{"compound": "TaTe3", "space_group": "P63/mcm", "method": "r2SCAN+rVV10", "heat of formation [eV per atom]": -0.25}
{"compound": "K2LiCuS2", "space_group": "P-4m2", "method": "r2SCAN", "crystal density [g/cm³]": 2.85, "ΔE vs. competing phases [meV atom⁻¹]": 52, "atomisation energy per atom [eV per atom]": 3.28}
{"compound": "wurtzite-derived CdGeN2", "method": "r2SCAN, of the electrons alone, at long wavelengths", "refr. index": 2.471, "refractive index anisotropy (Δn)": 0.040}
{"compound": "NbTiCAs", "space_group": "P4/mmm", "method": "MACE-MPA-0 (machine-learned potential)", "frequency of the lowest Γ-point optical mode (negative values denote imaginary frequencies) [1/cm]": -221.5}
{"compound": "CsSbF6", "space_group": "R-3", "method": "PBE0", "net magnetic moment μ [Bohr magnetons per atom]": 0.00}
{"compound": "CrHo2O6", "space_group": "C2/c", "method": "r2SCAN", "cell volume per atom [Å³/atom]": 12.5}
{"compound": "KCa4(BO3)3", "space_group": "Ama2", "method": "PBEsol, of the electrons alone, at long wavelengths", "refr. index": 1.796, "refractive index anisotropy (Δn)": 0.043}
{"compound": "PbHg2Pd5", "space_group": "P4/mmm", "method": "r2SCAN, from the Fermi surface", "average plasma frequency [eV]": 2.33}
{"compound": "Hg3InSe4Br", "space_group": "P1", "method": "r2SCAN+rVV10", "cell volume per atom [Å³/atom]": 29.4}
{"compound": "Pb2O(IO3)2", "space_group": "Pc", "method": "r2SCAN+rVV10", "crystal density [g/cm³]": 6.84, "atomisation energy per atom [eV per atom]": 3.37}
{"compound": "InCoSr2O5", "space_group": "Ima2", "method": "r2SCAN", "remark": "the magnetic order is undecided", "net magnetic moment μ [Bohr magnetons per atom]": 0.34}
{"compound": "Dy2SF4", "space_group": "Immm", "method": "PBE", "cell volume per atom [Å³/atom]": 16.7}
{"compound": "Al2GaP3", "space_group": "Cmc21", "method": "GW (G₀W₀@PBEsol)", "calculated Eg [eV]": 2.39}
{"compound": "NaNCO", "space_group": "R3m", "method": "PBEsol", "remark": "without LO-TO splitting", "top zone-centre optical mode [1/cm]": 2268}
{"compound": "lithium niobite (NbLiO2)", "system": "+0.75% (0001) biaxial strain", "method": "PET-MAD-S 1.6 (machine-learned potential)", "energy relative to the unstrained structure [meV atom⁻¹]": 1.500, "average in-plane stress (tensile positive) [GPa]": 3.313}
{"compound": "Zr2Ag", "space_group": "I4/mmm", "system": "+1.5% biaxial strain in the (001) plane", "method": "PET-OMat-S (machine-learned potential)", "energy relative to the unstrained structure [meV atom⁻¹]": 2.557, "average in-plane stress (tensile positive) [GPa]": 1.296}
{"compound": "GaInScN3", "space_group": "P3m1", "method": "PBEsol on HSE06 bands + SOC", "μh (⊥ c, 300 K) [cm2/V·s]": 69.89, "c-axis hole mobility at 300 K [cm2/V·s]": 105.5, "hole mobility at 300 K averaged over directions in the strained plane [cm2/V·s]": 69.89, "hole mobility perpendicular to the strained plane at 300 K [cm2/V·s]": 105.5}
{"compound": "YNbO4", "space_group": "Cmmm", "method": "MACE-MPA-0 (machine-learned potential)", "cell volume per atom [Å³/atom]": 13.8, "experimental value": "YNbO4 (C2/c): volume 12.22 Å³/atom (diffraction)"}
{"compound": "SnF3", "space_group": "Fm-3m", "method": "r2SCAN", "calculated Eg (direct) [eV]": 3.91}
{"compound": "Ti7C", "space_group": "R3m", "method": "r2SCAN", "crystal density [g/cm³]": 4.55, "ΔE vs. competing phases [meV atom⁻¹]": 39, "atomisation energy per atom [eV per atom]": 5.29, "N(EF) [per eV per atom]": 0.68}
{"compound": "Rb2BaHfSi2O8", "space_group": "P-3m1", "method": "HSE06", "calculated Eg (direct) [eV]": 6.06, "crystal density [g/cm³]": 5.34, "ΔE vs. competing phases [meV atom⁻¹]": 64}
{"compound": "Cs3Se2S", "space_group": "P-62m", "method": "r2SCAN+rVV10", "heat of formation [eV per atom]": -1.15}
{"compound": "ZnBeHgCdS4", "space_group": "Cm", "method": "r2SCAN", "electron effective mass [m_e]": 0.19}
{"compound": "SnCa2PBr5", "space_group": "P3m1", "method": "r2SCAN+rVV10", "net magnetic moment μ [Bohr magnetons per atom]": 0.00}